DFT results

## Mg30ZnFeO32 in P4/mmm, No. 123, temperature: 600 K
r²SCAN+U results
phononic part of the thermal conductivity: 13 W/mK
kL (no isotope scattering): 13 W/mK
lattice thermal conductivity at a crystallite size of 100 nm: 7.9 W/mK
phononic thermal diffusivity: 3.2 mm²/s
ρc_v: 4.10 MJ/(m³ K)
heat-capacity-weighted anharmonic linewidth (% of frequency): 2.4

## La3Co in Pnma, No. 62
r2SCAN results
La 5d projected DOS at the Fermi level (states/eV per La atom): 0.82
La 4f projected DOS at the Fermi level (states/eV per La atom): 0.085
Co 3d projected DOS at the Fermi level (states/eV per Co atom): 0.49

## Sr2MgIr4Sn3 in P-4m2, No. 115
r2SCAN results
size of the Mg NMR quadrupolar coupling CQ: 2.11 MHz
highest zero-field quadrupole resonance frequency of the Mg nuclei: 0.633 MHz

## palladium diselenide monolayer supported on chromium(110)
r²SCAN+rVV10 results
remark: the sheet didn't stay whole
Wad (unrelaxed): 5.043 J/m²
interfacial spacing: 1.922 angstrom
contact work function: 5.120 eV
VL shift on addition of the two-dimensional layer: 0.163 eV

## La2CuRhO6 in R-3, No. 148
r2SCAN results
one-dimensional rms displacement of La atoms at 0 K: 0.035 angstrom
one-dimensional rms displacement of Cu atoms at 0 K: 0.037 angstrom
one-dimensional rms displacement of Rh atoms at 0 K: 0.031 angstrom
one-dimensional rms displacement of O atoms at 0 K: 0.062 angstrom

## LaCu2Zn3 in P6/mmm
r2SCAN results
ρλ figure of merit along the worst transport axis: 12.5 ×10⁻¹⁶ Ω m²

## RbFeCl3·2H2O in Pcca
HSE06 results
calculated band-gap energy: 4.06 eV

## BiAuS2 in P1
r²SCAN+rVV10 shifted to the HSE06 gap results
n(0): 3.11
high-frequency dielectric constant: 9.66
RI at 589 nm: 3.81
optical birefringence (λ → ∞): 0.122
Δn(589 nm): 0.203
E_onset (direct absorption, α = 1/μm): 1.93 eV

## Be2Ge2As3P in C2, P vacancy
r²SCAN with HSE06 band edges results
remark: further charges may be stable
PL FWHM (300 K, hole capture, initial charge -1): 0.24 eV

## C14H13NOS in P21
r²SCAN+rVV10 results
average Bader volume of C: 10.3 Å³
average Bader volume of H: 6.2 Å³
average Bader volume of O: 15.7 Å³
average Bader volume of N: 15.7 Å³
average Bader volume of S: 24.8 Å³

## Ag3Zn2Ga in Cmcm, No. 63
r2SCAN results
average Bader charge of Ag: -0.12 e
average Bader charge of Zn: 0.12 e
average Bader charge of Ga: 0.13 e

## (NH4)6Sb4(SO4)3F12 in P3
HSEsol results
unit-cell parameter a: 17.096 angstrom
unit-cell edge length c: 7.440 angstrom
experiment: a = 16.993, c = 7.514 Å (trigonal, single crystal, 153 K, X-ray diffraction)

## Ta2Mo2C3 in C2/m
r2SCAN results
one-dimensional rms displacement of Ta atoms at 0 K: 0.027 angstrom
one-dimensional rms displacement of Mo atoms at 0 K: 0.032 angstrom
one-dimensional rms displacement of C atoms at 0 K: 0.049 angstrom

## Ag2Cu2In in R-3m, (10-11) surface, 10.0 Å film
PBEsol results
surface energy σ: 0.63 J/m²

## LiCaCl3 in Cmc21, No. 36
HSE06+BSE results
exciton binding energy (lowest direct state): 1.125 eV
lowest bright exciton energy: 5.952 eV
real part of the complex refractive index at 589 nm with excitonic effects: 1.883

## beta-Cs2I4O11
r2SCAN results
a-axis electron effective mass: 1.4 m_0
effective electron mass in the b direction: 2.2 m_0
effective electron mass along c*: 15 m_0

## CrSb2 in Pnnm, No. 58
BLYP results
unit-cell parameter a: 6.121 angstrom
b: 7.064 angstrom
unit-cell edge length c: 3.462 angstrom
experiment: a = 6.034, b = 6.866, c = 3.266 Å (polycrystal, X-ray diffraction, on the paper's own axes)

## YSc3O6 in Ia-3, No. 206, interstitial O (O_i)
r²SCAN with HSE06 band edges results
unpaired electron number in the q = +2 state: 0.00
unpaired electron number in the q = +1 state: 1
unpaired electron number in the q = 0 state: 0.00
unpaired electron number in the q = -2 state: 0.00

## Li2FeO3 in C2
r²SCAN+U results
energy above the convex hull: 0.0 meV atom⁻¹
volumetric mass density: 3.81 g/cm^3

## SrMg3SnN4 in Cm, No. 8
r2SCAN results
highest polar LO phonon frequency: 732 cm-1

## AgScSeS in R3m, No. 160
r2SCAN results
rms displacement of S along c at 298 K: 0.091 angstrom
rms displacement of S perpendicular to c at 298 K: 0.102 angstrom

## CdI2-type GeI2
r²SCAN+rVV10 results
conduction-band effective mass: 0.35 m_0

## Mg6Cu16Si7 in Fm-3m, No. 225
r2SCAN results
electronic DOS at the Fermi energy: 0.19 per eV per atom

## BaIrBi2 in Cmcm, No. 63
r²SCAN+rVV10 results
DOS at the Fermi level (SOC included): 0.51 per eV per atom

## C8H2Cl2N2O2 in Pnma, No. 62
r²SCAN + spin-orbit coupling results
r2SCAN+SOC band gap: 2.13 eV

## Sr2Mg3Zn6 in Cmmm, No. 65
r2SCAN results
E_f: -0.13 eV atom⁻¹

## VMoIrAu in Pmmm, No. 47, lattice fixed to that of VMoIrRh
WC results
density of electronic states g(E) within roughly 0.2 eV on either side of the Fermi level: 0.735 states/eV per atom
mean Fermi speed: 3.699 10⁵ m/s

## Ba2Mg(BO3)2 in R-3m, interstitial O
HSE06 results
remark: further charges may be stable
(0/2−) level relative to the valence band maximum: 2.12 eV
(0/2−) level's depth below the conduction band minimum: 4.49 eV

## RuPdInGa in Pmmm, No. 47
r2SCAN results
room-temperature resistivity: 18.1 uOhm cm

## Ni11Ge2Te4 in P4mm, No. 99
HSE06 results
maximum magnitude of the atomic-sphere moment μ(Ni): 0.76 μB

## CaMn4O5 in R-3m, No. 166
r²SCAN+U results
magnetization M: 0.00 μ_B/atom

## cubic barium oxide (100) deposited on monoclinic lanthanum tantalate (100)
r²SCAN+rVV10 results
work per unit area to separate the interface into two free surfaces: 1.21 J/m²
shortest film–substrate distance: 2.31 angstrom
interface dipole (ID): -1.64 eV